Calculated properties

Crystal	Space group	Case	Functional	Remark	Result	measured
Ba1 Rb1 Sb1	P63/mmc	-	PET-OMat-S (machine-learned potential)	-	formation energy -0.57 eV per atom	-
Cu2 Mg1 Se4 Si1	Pmn21	-	r²SCAN+rVV10	-	volume 21.7 Å³ per atom	volume 21.98 Å³/atom (293 K, diffraction)
Ge1 Pd3 Sn2	P21/m	-	r²SCAN	-	interband ε2 (3 eV) 12; interband ε2 (5 eV) 7.7	-
orthorhombic dicalcium germanide	-	self-trapped hole (STH)	r²SCAN	no self-trapped carrier was found	trapping energy 0.00 eV	-